{"formula": "CaMn4O6", "sg": "P21", "xc": "HSE06", "computed Eg (direct) [eV]": 2.18}
{"formula": "double perovskite Sr₂EuSbO₆", "xc": "r2SCAN", "shear modulus G [GPa]": 65, "E-modulus [GPa]": 169}
{"formula": "orthorhombic Li₂PdO₂", "sg": "No. 71", "case": "interstitial Pd, growth conditions giving the lowest defect formation energy", "xc": "r2SCAN with HSE06 band edges", "E_f(q = 0, EF = E_VBM) [eV]": 4.18, "E_f(q = -1, EF = E_VBM) [eV]": 6.51, "E_f(q = -2, EF = E_VBM) [eV]": 9.32}
{"formula": "tetragonal LaCuOSe (lanthanum copper oxyselenide)", "sg": "No. 129", "xc": "BLYP", "cell volume per atom [Å³ per atom]": 19.6, "experimental value": "volume 18.19 Å³/atom (diffraction)"}
{"formula": "monoclinic Y₆Ag₂N", "sg": "No. 14", "xc": "r2SCAN", "electron population outside the atomic regions per formula unit": 0.66}
{"formula": "monoclinic MgTi₄S₈", "sg": "No. 12", "xc": "r2SCAN", "elastic stiffness constant C46 [GPa]": -2.8}
{"formula": "monoclinic Ba₂LaTaO₆", "sg": "No. 12", "xc": "r2SCAN", "bandgap (r2SCAN, SOC not included) [eV]": 4.13}
{"formula": "monoclinic Rb₃BiNp₂Te₆", "sg": "No. 12", "xc": "r2SCAN+rVV10", "cell volume per atom [Å³ per atom]": 38.8}